- LiMg6GaTe8 (F-43m): r2SCAN+rVV10 shear modulus 13 GPa, Young's modulus (Y) 35 GPa
- MgB2C2 (Cmce): r2SCAN mean phonon frequency ⟨ω⟩ for Mg atoms 272 cm^-1, mean phonon frequency ⟨ω⟩ for B atoms 795 cm^-1, mean phonon frequency ⟨ω⟩ for C atoms 732 cm^-1
- Li2SrS2 (Pnma): r2SCAN calculated density 2.86 g/cm³, energy relative to competing phases 70 meV/atom, cohesive energy per atom 3.99 eV/atom
- TaPt2Si3, thin film exposing the (010) face, ~9 Å thick, indexed on the ordered crystal's axes, outermost Ta replaced by Hf: r2SCAN density of states N(E) averaged over approximately E_F ± 0.2 eV 0.538 states/eV per atom
- BaY2CuO5 (Pnma): r2SCAN mean phonon frequency ⟨ω⟩ for Ba atoms 99 cm^-1, mean phonon frequency ⟨ω⟩ for Y atoms 199 cm^-1, mean phonon frequency ⟨ω⟩ for Cu atoms 216 cm^-1, mean phonon frequency ⟨ω⟩ for O atoms 374 cm^-1
- β-Si3N4 (P63/m), Ge on Si's site next to P on Si's site: r2SCAN (remark: Ge_Si–P_Si(-5) has rearranged away from the named sites; some electrons of Ge_Si–P_Si(-5) may be the host's own; Ge_Si–P_Si(-5) may not be converged; some electrons of P_Si(-3) may be the host's own) binding energy of the complex (energy cost of separating the pair) for (Ge_{Si}–P_{Si})⁻⁵ formed from Ge_{Si}⁻² + P_{Si}⁻³ -1.64 eV
- Na3Mn2InS6 (P-1): r2SCAN hole effective mass at 25° from the a* axis 1.3 m0, hole mass m_h at 15 degrees from [01−1] 3.4 m0, hole mass m_h at 13 degrees from [110] 8.0 m0
- KTbGeS4 (P21), holes in the valence band: r2SCAN + SOC Seebeck coefficient (1e+18 cm⁻³ doping, 300 K) 571 μV/K, Seebeck coefficient (1e+19 cm⁻³ doping, 300 K) 374 μV/K, Seebeck coefficient (1e+20 cm⁻³ doping, 300 K) 184 μV/K, Seebeck coefficient (1e+21 cm⁻³ doping, 300 K) 39 μV/K
- Y5Sc4Pt4 (I4/m): r2SCAN elastic modulus c16 -2.5 GPa
- MoO2Br2 (Cc): HSE06 + SOC σ/τ (undoped, 900 K) 4.4e-05 ×10¹⁸ per Ω m s
- Sr2NiCuGa2 (Ibam): r2SCAN bare plasma frequency ω_pl 3.49 eV, v_F,rms 3.93 ×10⁵ m/s, interconnect figure of merit ρλ 17.0 ×10⁻¹⁶ Ω m², lowest free-carrier plasma energy 2.41 eV, maximum Drude plasma frequency 3.94 eV, product of bulk resistivity and mean free path (ρ_0λ) along the optimal axis 13.2 ×10⁻¹⁶ Ω m²
- InGa2Sb3 (Cc), antimony-on-gallium antisite (Sb_{Ga}), site 4a: 0.0 0.42 -0.0: r2SCAN+rVV10 with HSE06 band edges number of singly occupied orbitals in the +2 charge state 0.00, number of singly occupied orbitals in the +1 charge state 1, number of singly occupied orbitals in the 0 charge state 0.00
- CoF3 (C222): r2SCAN+U mean atomic volume 13.8 Å^3/atom [measured: CoF3 (R-3c): volume = 12.09 Å³/atom (diffraction)]
- Ba3Mg2 (P4/mmm): MACE-MPA-0 (machine-learned potential) formation energy per atom -0.04 eV/atom
- Sc4Ir3Pd (Cmmm): PET-OMat-S (machine-learned potential) bulk modulus B 143 GPa
- Cu9Ta16O48 (Fmmm): r2SCAN mean atomic volume 11.7 Å^3/atom
- Ba2PdCl6 (P21/c): HSE06 calculated lowest direct bandgap 3.36 eV, calculated band-gap energy (incl. SOC) 3.24 eV
- KAuH2S2 (Pm): PBEsol formation energy per atom -0.36 eV/atom
- MoCrAl2B2 (Amm2): r2SCAN 300 K resistivity of 8-nm-wide square nanowires from r2SCAN, corrected for spin-orbit interaction where applicable 35.3 micro-ohm cm, electron transport relaxation time τ_tr at 300 K (Drude model, r2SCAN, incl. any SOC correction) 29.8 fs, electrical resistivity due to phonon scattering at 77 K in the Ziman approximation, using r2SCAN with any correction for spin-orbit interaction 2.36 micro-ohm cm, plasma energy ħω_p calculated with r2SCAN, including any SOC shift 2.27 eV, relative increase in electron-phonon resistivity with temperature at 300 K in r²SCAN (spin-orbit correction included, if any) 0.446 % per K, resistivity anisotropy ρ_max/ρ_min (r2SCAN, with any spin-orbit correction) 7.25
- Eu3S4 (I-43d): r2SCAN 5d-projected local density of states at the Fermi level per eV per europium atom 0.12, 4f-projected local density of states at the Fermi level per eV per europium atom 2.84, 3p-projected local density of states at the Fermi level per eV per sulfur atom 0.35
- C14H11ClF3N (P-1): r2SCAN+rVV10 Cl 3p orbital occupancy per atom 5.7, centroid of the occupied Cl 3p PDOS (E_VBM = 0) -0.34 eV, F 2p orbital occupancy per atom 5.2, centroid of the occupied F 2p PDOS (E_VBM = 0) -6.24 eV
- GaGeTe on BiI3: HSE06 with r2SCAN's spin-orbit shift calculated energy gap of the bottom layer 2.164 eV, calculated energy gap of the top layer 1.585 eV
- Si5C2Ge3 (Cm): optB86b-vdW density of states N(E) averaged over approximately E_F ± 0.2 eV 0.077 states/eV per atom
- NbFe6Ge6 (P6/mmm): r2SCAN (remark: without LO-TO splitting) ω_max(Γ) 337 cm^-1